Computed values

Bi12SiO20 [I23], on the r2SCAN structure / DD-RSH-CAM with spin-orbit coupling / calculated band gap: 3.9 eV; vs experiment: band gap 3.25 eV (single crystal, spectroscopic ellipsometry)
UHfSe4 [#12] / HSE / calculated band gap: 1.6 eV
InGaTeO6 [P321] / HSE / calculated band gap: 3.6 eV
MgV2O5 [#63], ε_[001] = +1.2%, uniaxial / HSE / calculated band gap: 3.5 eV
NaCdCl3 [R-3] / GGA-PBEsol / calculated band gap: 3.7 eV
Hf3ZrO8 [#1] / HSE / calculated band gap: 5.8 eV
Ga2Al2As3Sb [#35], ε_[010] = +2%, uniaxial / GGA-PBEsol / calculated band gap: 0.3 eV
KCuAl2Te4 [#15] / r²SCAN / calculated band gap: 2.1 eV
strontium zinc oxide [#119] / DD-r2SCANH with spin-orbit coupling / calculated band gap: 5.3 eV; vs experiment: SrZnO2 (Pnma): band gap 3.95 eV (nanostructure, optical absorption edge)
K3RuCl2F6 [#164] / HSE / calculated band gap: 2.1 eV
MoIr2 [#71] / r²SCAN / calculated band gap: 0.0 eV
SiICl2 [#12] / HSE / calculated band gap: 4.4 eV
K4Ce3InS8 [#166] / HSE / calculated band gap: 1.6 eV
Tl3Pu3TiS8 [#166] / HSE / calculated band gap: 1.3 eV
TiIrZnAl [F-43m], -1% uniaxial strain along [111] / HSE / calculated band gap: 0.7 eV
Ga6AlSb3As4 [#44] / PBEsol0 / calculated band gap: 1.4 eV
MgTeO4 [P2/c] / RS-DDH / calculated band gap: 4.6 eV
KNaTe [#62] / HSE / calculated band gap: 2.9 eV
Br3F [#36], at p = 4 GPa / r2SCAN+D3(BJ) / calculated band gap: 1.3 eV
PAt3 [#148], (0001) biaxial strain, ε = +0.75% / HSE06+D3(BJ) / calculated band gap: 2.2 eV
HgSnSe [Cmme], at 6 GPa / HSE / calculated band gap: 0.0 eV
In3TaO7 [#2] / HSE / calculated band gap: 3.2 eV
SbP5 [P21/m] / HSE / calculated band gap: 0.0 eV
Ti3SO5 [#157] / HSE06+D3 / calculated band gap: 3.4 eV